First-principles data

## AlGaCu$_2$Te$_4$ (space group I$\bar{4}$, #82)
r2SCAN+rVV10 results
volume: 27.0 Å^3/atom

## GaAl2CrO6 (space group Cm)
r2SCAN+U results
volume: 10.0 Å^3/atom

## strontium oxychloride (space group P6$_3$mc, #186)
r2SCAN+rVV10 results
volume: 25.1 Å^3/atom
experiment: volume 25.33 Å³/atom (293 K, diffraction)

## half-Heusler LiZnAs (space group F-43m)
DFT-r2SCAN results
density: 4.86 g/cm³
energy above the convex hull of competing phases: 98 meV per atom
energy of cohesion: 2.50 eV atom⁻¹
experiment: density 4.58 g/cm³ (zincblende)

## YAg2 (space group I4/mmm), on the lattice of ScAg2
DFT-PBEsol results
remark: without LO-TO splitting
highest-frequency Γ mode without LO–TO splitting: 217 1/cm

## Mg3NF3 (space group Pm-3m), -1.2% biaxial strain in the (111) plane
PET-OMAD-S (machine-learned potential) results
volume: 10.5 Å^3/atom
experiment: unstrained Mg3NF3 (Pm-3m): volume 10.71 Å³/atom (diffraction)

## rock-salt scandium phosphide
DFT (LDA) results
volume: 17.6 Å^3/atom
experiment: volume 18.74 Å³/atom (diffraction)

## HT-CuCN (space group R3m)
DFT-HSE06 results
calculated E$_g$: 3.83 eV